compound, space group, case, theory, remark, result, experimental value
orthorhombic Y₆Mg₉Co₂ intermetallic, No. 58, -, r2SCAN meta-GGA, -, DOS at the Fermi level 0.73 per eV per atom, -
orthorhombic yttrium germanide (YGe₂), No. 65, -, r2SCAN meta-GGA, "metallic, and in good metals electrons carry most of the heat", "B/G 1.84; compressional wave velocity 4.72 km s⁻¹; transverse sound velocity 2.65 km s⁻¹; Debye-averaged speed of sound 2.94 km s⁻¹; θ_Debye 315 K; κph,min 0.72 W/(m·K)", -
BiAsS3, Pnma, "(101) surface, ending in S over AsS and S, from the bulk band edges", HSE06 hybrid DFT, -, E_vac − E_CBM 4.90 eV, -
marcasite-type RuSb₂, -, -, BEEF-vdW, -, longitudinal sound velocity 4.88 km s⁻¹; shear sound velocity 2.93 km s⁻¹; θ_Debye 339 K, "Debye temperature = 359 K (single crystal, calorimetric, specific heat)"
trigonal TlAs₂O₆, No. 162, absolute temperature 600 K, r2SCAN meta-GGA, -, "lattice thermal conductivity κL in the a direction 4.2 W/(m·K); κL,b 4.2 W/(m·K); phonon thermal conductivity parallel to c 0.57 W/(m·K)", -
monoclinic barium silicide (Ba₅Si₄), No. 12, -, r2SCAN meta-GGA, -, PDOS(EF) of barium 5d orbitals per eV per atom of Ba 0.29; PDOS(EF) of silicon 3p orbitals per eV per atom of Si 0.097, -
EuFe2B6, Immm, -, r2SCAN meta-GGA, -, enthalpy of formation -0.39 eV atom⁻¹, -
rhombohedral tin scandium telluride (SnSc₂Te₄), No. 166, -, r2SCAN+rVV10, -, enthalpy of formation -1.05 eV atom⁻¹, -
tetragonal sodium thallium indium chloride (NaTl₂InCl₆), No. 87, -, r2SCAN+rVV10, -, "conduction-band density-of-states effective mass 0.76 m_0; effective conduction band density of states (300 K) 1.7e+19 per cm³; energy separation to the next conduction band 2.28 eV; effective mass of holes 4.2 m_0; m*_DOS,h 8.0 m_0; valence-band effective DOS at 300 K 5.6e+20 per cm³", -
tetragonal Y₄ScPd₅ intermetallic, No. 123, -, r2SCAN meta-GGA, -, hyperbolic bandwidth 0.00 eV; mean interband ε″ (800–2500 nm) 9.2, -
BaAgScSe2S, Cmcm, -, r2SCAN meta-GGA, -, S-site Vzz -1.33 ×10²¹ V/m²; EFG asymmetry parameter η at the S site 0.62; size of the S NMR quadrupolar coupling CQ 2.23 MHz; max. NQR freq. (S) 1.19 MHz, -
orthorhombic Cu₆Y₂Sr₂Ba₂O₁₃, No. 42, -, r2SCAN+U, -, energy above the convex hull 36 meV atom⁻¹; ρ 5.89 g/cm³, -
Ti₈C₅(011̄2)/CdSnAs₂(100) Schottky contact, -, -, r2SCAN+rVV10 with HSE06 band edges, this method failed a lab check: a barrier's change between two metals on one substrate, electron Schottky barrier -0.41 eV; hole Schottky barrier 0.60 eV, -
Os4Si3, Pnma, -, DFT (PBEsol), -, frequency shift per unit pressure of the highest Gamma-point phonon 2.34 cm⁻¹ per GPa; mode Grüneisen parameter of the highest-frequency zone-center phonon 1.71; pressure slope dν/dP of the highest-wavenumber Raman band 2.34 cm⁻¹ per GPa; minimum Grüneisen parameter of zone-center modes above 50 cm⁻¹ -1.47; bulk modulus B under hydrostatic conditions 304 GPa; highest zone-centre vibrational wavenumber excluding the longitudinal-optical (LO) shift 417 cm-1, -
orthorhombic HfIr₂Al₃ intermetallic, No. 26, -, r2SCAN meta-GGA, -, real relative permittivity (n² − k²) at 633 nm 8.5; imaginary part of the relative permittivity at 633 nm 16, -
tetragonal CuDyOSe, No. 129, -, r2SCAN meta-GGA, 4f levels left out, energy above the convex hull 10 meV atom⁻¹; ρ 8.20 g/cm³, -